According to vdW-DF3-opt2, IrGaGe in F-43m has a density of states within about 0.2 eV of the Fermi level of 0.545 states/eV per atom and a mean Fermi velocity of 6.773 10⁵ m/s.

According to DFT (r2SCAN), Li3BN2 in I41/amd has an energy above hull of 0.0 meV/atom, a cohesive energy of 4.37 eV/atom and a density of 1.79 g/cm³. As measured, Li3BN2 (α, tetragonal, P42212) has a density of 1.75 g/cm³ (experimental density).

At the RPA@r2SCAN level, CaCdO2 in P4/mmm shows an energy of mixing from CaO and CdO in the Fm-3m structure of -20.08 meV/atom.

At the r2SCAN+U level, Co3(BO3)2 (cobalt orthoborate) in P21212 shows a distance to the next valence band of its spin of 0.00 eV.

According to PET-MAD-S 1.6 (machine-learned potential), Na2Ba2UO2S4 in P-1 (uniaxial [001] strain of +3.6%) has a volume of 23.7 Å³ per atom. As measured, unstrained Na2Ba2UO2S4 (P-1) has a volume of 22.92 Å³/atom (100 K, diffraction).

At the PET-OMat-S (machine-learned potential) level, Sr2Pd4Si3 in I-4m2 shows a shear modulus (Hill average) of 27.46 GPa, a Young's modulus (Hill average) of 74.02 GPa, an elastic constant C11 of 119.2 GPa, an elastic constant C12 of 45.23 GPa, an elastic constant C13 of 69.42 GPa and an elastic constant C33 of 132.3 GPa.

According to r2SCAN+rVV10, Sr4PtAs2 in I-42d has a shear modulus of 25 GPa and a Young's modulus of 63 GPa.

At the DFT (r2SCAN) level, BaPt2Ge2 in C2/m shows a plasma frequency of 3.00 eV, a rms Fermi velocity of 5.04 ×10⁵ m/s, a resistivity times mean free path of 29.8 ×10⁻¹⁶ Ω m², a lowest plasma frequency of 2.81 eV, a highest plasma frequency of 3.11 eV and a resistivity times mean free path along best axis of 26.6 ×10⁻¹⁶ Ω m².